Calculated properties

With DFT (r2SCAN), we obtain for triclinic PtSi<sub>3</sub>As<sub>2</sub> [P1, no. 1] a Kurtz–Perry effective second-harmonic generation coefficient d<sub>KP</sub> of 118 pm/V, a largest nonlinear optical coefficient d with fundamental and second harmonic polarised in the same direction of 259 pm/V and a nonlinear optical Miller delta δ<sub>M</sub> of 0.021 pm/V.

With hybrid DFT (HSE06), we obtain for orthorhombic CsRbNiBi<sub>2</sub> [Cmcm, no. 63] (remark: doubtful: it includes the strain energy of another functional's geometry) a mixing energy relative to Cs<sub>2</sub>NiBi<sub>2</sub> and Rb<sub>2</sub>NiBi<sub>2</sub> in the Cmcm structure of -15.57 meV atom⁻¹.

With r2SCAN+rVV10, we obtain for AgIn3P2Te2 [P-4m2] a maximum phonon frequency of 330 cm^-1, a highest zone-center longitudinal optical phonon frequency of 316 cm^-1, a mean phonon frequency of 153 cm^-1, a Debye temperature from the mean phonon frequency of 293 K, a largest gap in the vibrational density of states (VDOS) of 98 cm^-1 and a ZPE of 28.4 meV atom⁻¹.

Calculations on the (131) face of orthorhombic V<sub>2</sub>NiRh<sub>3</sub> [Cmmm, no. 65] (V<sub>2</sub>NiRh<sub>3</sub>-terminated, with V<sub>2</sub>NiRh<sub>3</sub> beneath) with DFT (r2SCAN) yield a workfunction of 4.81 eV.

With hybrid DFT (HSE06), we obtain for tetragonal TiAl<sub>2</sub>Si [I-4m2, no. 119] an electronic density of states near the Fermi level (within about 0.2 eV) of 0.139 states/eV per atom.

Calculations on tetragonal La<sub>2</sub>AgZn<sub>4</sub>Si<sub>3</sub> [P-4m2, no. 115] with DFT (r2SCAN) yield an ω<sub>p</sub> of 2.82 eV, an rms Fermi velocity ⟨v_F²⟩^(1/2) of 4.74 ×10⁵ m/s, an electrical resistivity times electron MFP of 34.2 ×10⁻¹⁶ Ω m², a ħω_p,min of 1.41 eV, a maximum plasma energy ħω_p of 3.30 eV and a ρλ product along the best axis of 26.3 ×10⁻¹⁶ Ω m².

Calculations on alpha-manganese telluride [P6<sub>3</sub>/mmc, no. 194] with DFT (r2SCAN) yield a number of electrons in occupied 3d states per Mn atom of 5.4, a band center ε_3d − E<sub>VBM</sub> of occupied Mn states of -3.59 eV, a number of electrons in occupied 5s states per Te atom of 1.9, a band center ε_5s − E<sub>VBM</sub> of occupied Te states of -11.56 eV, a number of electrons in occupied 5p states per Te atom of 4.9 and a band center ε_5p − E<sub>VBM</sub> of occupied Te states of -3.16 eV.

Calculations on NaGaCl3Br [Cm] (-1.2% uniaxial strain along [010]) with PBE0 yield a calculated smallest direct gap of 6.077 eV.

Calculations on CuLi [Pm-3m] with DFT (LDA) yield an atomic volume of 11.3 Å3/atom.

With GW (G0W0 from r2SCAN), we obtain for YAP (yttrium orthoaluminate) (start: r²SCAN) a calculated bandgap energy of 8.37 eV.

Calculations on monoclinic Nb<sub>2</sub>Te<sub>3</sub> [C2/m, no. 12] (300 K) with r2SCAN+rVV10 (remark: metallic, and in good metals electrons carry most of the heat; the lattice part leaves out scattering by electrons, so may be too high) yield a grain-interior phonon thermal conductivity parallel to a at 100 nm grain size of 1.3 W/mK, a b-axis lattice thermal conductivity of a single 100 nm grain of 2.5 W/mK and an intragranular κ<sub>lat</sub> along the c axis (grain size 100 nm) of 2.0 W/mK.

With r2SCAN with HSE06 band edges, we obtain for a Ge interstitial in scheelite hafnium germanate (growth conditions most conducive to defect formation) (remark: further charges may be stable) a formation energy with the Fermi level at midgap of 5.25 eV.

Calculations on dilute-limit Sn incorporation in tetragonal TmMn<sub>12</sub> [I-4m2, no. 119] with DFT (r2SCAN) (remark: it replaces Mn; with a chemical potential of 0.0 eV for the replaced atom) yield a solution energy relative to the elemental solute of -0.15 eV.

Calculations on orthorhombic LaIr<sub>2</sub>AlB [Cmcm, no. 63] with DFT (r2SCAN) yield a La 5d partial density of states at the Fermi level per eV per La atom of 0.57, a La 4f partial density of states at the Fermi level per eV per La atom of 0.077, an Ir 5d partial density of states at the Fermi level per eV per Ir atom of 0.43, an Al 3p partial density of states at the Fermi level per eV per Al atom of 0.41 and a B 2p partial density of states at the Fermi level per eV per B atom of 0.27.

With r2SCAN+rVV10, we obtain for monoclinic NaNpCl<sub>6</sub> [C2/m, no. 12] a monolayer electron affinity of 6.47 eV, a monolayer total magnetic moment of 2 μB per formula unit, a vertical distance between the top and bottom atoms of a layer of 3.54 Å, a layer-to-layer distance in the crystal of 5.40 Å and a min. interlayer contact length of 3.65 Å.

Calculations on monoclinic Hg<sub>4</sub>GeS<sub>6</sub> [Cc, no. 9] with DFT (r2SCAN) yield an atomic volume of 24.3 Å3/atom.

Calculations on Ta6Nb3Zn [P21/m] with DFT (r2SCAN) yield an atomic volume of 17.6 Å3/atom.

With r2SCAN with HSE06 band edges, we obtain for Fe replacing Zn in monoclinic Zn<sub>2</sub>Ge<sub>2</sub>AsP<sub>3</sub> [C2, no. 5] an emission linewidth at 300 K for hole capture by the -1 charge state of 0.21 eV.

With SG4, we obtain for YNbN2 [R-3m] an electronic density of states near the Fermi level (within about 0.2 eV) of 0.359 states/eV per atom and a ⟨v<sub>F</sub>⟩ of 5.626 10⁵ m/s.

With DFT (r2SCAN), we obtain for tetragonal Fe<sub>2</sub>Pt<sub>3</sub>Ag [P4/mmm, no. 123] a nearest-neighbour Fe–Pt distance of 2.63 Å and a d<sub>NN</sub>(Ag–Ag) of 2.78 Å.

With RPA+ on HSE06's orbitals, we obtain for Ti<sub>i</sub> migration in HfO<sub>2</sub> (hafnia) (monoclinic, +4 charge state) (remark: this method missed its lab check) a migration energy along the [1 0 1] direction of 2.44 eV.

Calculations on the AuIn<sub>2</sub>/Ge(110) interface with r2SCAN with HSE06 band edges (remark: this method failed its lab check) yield a barrier height Φ<sub>Bn</sub> of 0.66 eV and a barrier height Φ<sub>Bp</sub> of 0.00 eV.

Calculations on orthorhombic CaLaMg<sub>10</sub> [Pmmm, no. 47] with DFT (r2SCAN) yield a reflectance at 450 nm of 72 %, a reflectance at 550 nm of 69 %, a reflectance at 633 nm of 71 % and a reflectance at 650 nm of 71 %.

Calculations on orthorhombic RaGa<sub>2</sub>Se<sub>4</sub> [Cccm, no. 66] with r2SCAN+rVV10 yield a principal EFG component V<sub>zz</sub> at the Ra site of 13.4 ×10²¹ V/m², a η of the EFG at Ra of 0.16, a principal EFG component V<sub>zz</sub> at the Ga site of -1.67 ×10²¹ V/m², a η of the EFG at Ga of 0.25, a magnitude of C<sub>Q</sub>(Ga) of 6.89 MHz and a highest ν<sub>NQR</sub>(Ga) of 3.48 MHz.

With rVV10, we obtain for monoclinic Li2ZrO3 [C2/c] a lattice parameter a of 5.422 Å, a b lattice parameter of 9.109 Å, a cell length c of 5.451 Å and a lattice angle β of 112.14 deg. Measurements on it find a = 5.427, b = 9.031, c = 5.423 Å (powder X-ray diffraction, on the paper's own axes).

Calculations on sodium thallium gallium chloride (NaTlGa2Cl8) [R-3] with r2SCAN+rVV10 yield a principal EFG component V<sub>zz</sub> at the Ga site of -0.36 ×10²¹ V/m², a η of the EFG at Ga of 0.00, a magnitude of C<sub>Q</sub>(Ga) of 1.50 MHz and a highest ν<sub>NQR</sub>(Ga) of 0.749 MHz.

With DFT (r2SCAN), we obtain for monoclinic Hf<sub>4</sub>NiCuAs<sub>2</sub> [Pm, no. 6] an average partial charge on hafnium by Bader partitioning of 1.48 e, an average partial charge on nickel by Bader partitioning of -1.47 e, an average partial charge on copper by Bader partitioning of -1.30 e and an average partial charge on arsenic by Bader partitioning of -1.57 e.

Calculations on rhombohedral RbSmO<sub>2</sub> [R-3m, no. 166] (600 K) with DFT (r2SCAN) yield a phonon frequency below which 50% of the heat is carried for a grain size of 100 nm of 89 cm^-1 and a phonon frequency below which 90% of the heat is carried for a grain size of 100 nm of 184 cm^-1.

With DFT (r2SCAN), we obtain for cubic V<sub>6</sub>AuSn [Pm-3, no. 200] an average partial charge on vanadium by Bader partitioning of 0.54 e, an average partial charge on gold by Bader partitioning of -1.97 e and an average partial charge on tin by Bader partitioning of -1.30 e.

With DFT (r2SCAN), we obtain for monoclinic Sc<sub>4</sub>ZnGa [C2/m, no. 12] a Bader volume averaged over Sc sites of 15.8 Å^3, a Bader volume averaged over Zn sites of 27.1 Å^3 and a Bader volume averaged over Ga sites of 29.5 Å^3.

Calculations on monoclinic YAg<sub>3</sub>Sc<sub>2</sub>Se<sub>6</sub> [C2/m, no. 12] with DFT (r2SCAN) yield a principal EFG component V<sub>zz</sub> at the Y site of 2.11 ×10²¹ V/m², a η of the EFG at Y of 0.22, a principal EFG component V<sub>zz</sub> at the Sc site of 0.24 ×10²¹ V/m², a η of the EFG at Sc of 0.59, a magnitude of C<sub>Q</sub>(Sc) of 1.28 MHz and a highest ν<sub>NQR</sub>(Sc) of 0.265 MHz.

With RPBE, we obtain for the (100) face of ullmannite-type PdSbTe a DFT (RPBE) adsorption energy for H* of 0.36 eV, an adsorption energy of OH calculated with the RPBE functional of 0.39 eV and a ΔE_H* − ΔE_OH* from RPBE of -0.04 eV.